[r²SCAN] Lu6Ni2In [Immm]: mass density = 10.16 g/cm³, decomposition energy ΔEd (compound minus competing phases) = -9 meV atom⁻¹, cohesive energy = 4.57 eV atom⁻¹, DOS at EF = 0.80 per eV per atom
[r²SCAN] CuSbSe2 [No. 156]: formation energy from the elements = -0.20 eV atom⁻¹ [measured: CuSbSe2 (Pnma): formation enthalpy -98.49 kJ/mol (powder, 298 K, EMF)]
[r²SCAN] Ba2HfSbO6 [No. 160]: calculated Kane energy at the minimum direct band gap = 1.34 eV
[r²SCAN] half-Heusler ZrPdBi: flat-surface absorptance averaged over the solar spectrum = 54 %, Q_LSP (−ε′/ε″) at 633 nm = 0.00, optical reflectivity at a wavelength of 633 nm = 42 %, light transmittance τv of a layer of thickness 10 nm under daylight illumination = 28 %
[GW (G₀W₀@PBE)] cubic BaCl2 [No. 225]: calculated minimum direct band gap = 8.024 eV
[PBEsol, Reuss's bound at 300 K] Pt3Ag3In8Al4 [No. 123]: PBEsol-calculated K_Reuss at room temperature = 77.3 GPa
[r2SCANh] Mg4P2Po [No. 227]: calculated band gap = 2.12 eV
[GGA-PBEsol] CaGaSiH [No. 156], under biaxial strain of -3% in the (0001) plane: Debye characteristic temperature from elastic data = 481.0 K
[GGA-PBEsol] ordered Mg0.5Zn0.5Te [No. 115] (remark: doubtful): V/N = 30.5 A^3/atom
[r²SCAN] Mn4FeIr5 [No. 83]: V/N = 13.5 A^3/atom
[LDA] BaPb3Se4 [No. 221]: formation energy from the elements = -0.88 eV atom⁻¹
[GGA-PBE] Li7TaO6 [No. 146], uniaxial strain ε = +1.5% along [1-100]: harmonic mean of the directional hole effective masses = 1.171 m0
[r²SCAN] RhTe4 [P21/c]: mass density = 7.14 g/cm³, decomposition energy ΔEd (compound minus competing phases) = 45 meV atom⁻¹, cohesive energy = 3.15 eV atom⁻¹, DOS at EF = 0.30 per eV per atom
[r2SCAN with the coupling to phonons] Hf3Si2 [No. 127]: γ (r2SCAN) = 10.79 mJ/(mol K²)
[LAK] SrCa2P2 [No. 164]: mass density = 2.64 g/cm³, decomposition energy ΔEd (compound minus competing phases) = -51 meV atom⁻¹
[GGA-PBEsol] Ti2O3S [No. 5]: formation energy from the elements = -2.65 eV atom⁻¹
[GGA-PBEsol] CrMo [Pm-3m]: V/N = 13.3 A^3/atom
[r²SCAN] SnTeF6 [No. 43]: V/N = 15.9 A^3/atom
[r²SCAN] Pd5Cd4Si [No. 123]: V/N = 16.3 A^3/atom
[r2SCAN+rVV10] V2O3F2 [No. 65]: mass density = 3.75 g/cm³, decomposition energy ΔEd (compound minus competing phases) = 31 meV atom⁻¹, cohesive energy = 5.74 eV atom⁻¹, DOS at EF = 0.37 per eV per atom
[r²SCAN] Rb2PbGeBr6 [Pc]: magnetic moment = 0.00 Bohr magnetons per atom
[r2SCAN+rVV10] Li5Cu2Ge2 [No. 164]: lowest principal plasma energy = 3.80 eV, flat-surface absorptance averaged over the solar spectrum = 41 %, Q_LSP (−ε′/ε″) at 633 nm = 1.15, optical reflectivity at a wavelength of 633 nm = 69 %
[r²SCAN] Sn2SeBr2 [No. 166]: high-frequency dielectric constant ε∞ = 8.67
[GGA-PBEsol] matlockite (PbFCl) [P4/nmm]: C33 = 71.60 GPa, C44 = 20.79 GPa, Poisson's ratio from the Hill-averaged bulk and shear moduli = 0.337, longitudinal sound velocity vl (polycrystalline) = 3.438 km/s, vt (polycrystal) = 1.705 km/s, Debye characteristic temperature from elastic data = 210.7 K
[HSEsol] BaCd2Sb2 [P-3m1]: magnetic moment = 0.00 Bohr magnetons per atom
[r²SCAN] Ba2Zr2O5 [No. 123]: mass density = 6.02 g/cm³, decomposition energy ΔEd (compound minus competing phases) = 66 meV atom⁻¹, cohesive energy = 6.56 eV atom⁻¹, DOS at EF = 0.18 per eV per atom
[r2SCAN+rVV10] CaSb3O4Br3 [I4mm]: magnetic moment = 0.00 Bohr magnetons per atom
[r²SCAN] Bi2SiO5 [No. 36]: mass density = 7.82 g/cm³, decomposition energy ΔEd (compound minus competing phases) = 11 meV atom⁻¹, cohesive energy = 4.91 eV atom⁻¹
[MACE-MPA-0 (machine-learned potential)] HfN [Fm-3m], on the lattice of TiN: modulus of rigidity (Hill average) = 227.2 GPa, modulus of elasticity (Hill average) = 602.4 GPa, C11 = 1151 GPa, C12 = 288.0 GPa, C44 = 143.4 GPa, Poisson's ratio from the Hill-averaged bulk and shear moduli = 0.326 [measured: unstrained HfN (NaCl type, Fm-3m): Young's modulus 464 GPa; unstrained HfN (cubic, Fm-3m): shear modulus 202 GPa, Poisson's ratio 0.25]
[rev-vdW-DF2] PdTaNbS6 [No. 8], two-dimensional (2D) nanosheet, 2-layer slab: cleavage energy Ecl = 0.38 J m-2
[r²SCAN] AgBr [No. 194]: formation energy from the elements = -0.45 eV atom⁻¹ [measured: AgBr (Fm-3m): formation enthalpy -100.37 kJ/mol (298 K)]
[r²SCAN] TiNb2Os3 [No. 10]: mass density = 14.31 g/cm³, decomposition energy ΔEd (compound minus competing phases) = 35 meV atom⁻¹, cohesive energy = 7.38 eV atom⁻¹, DOS at EF = 0.69 per eV per atom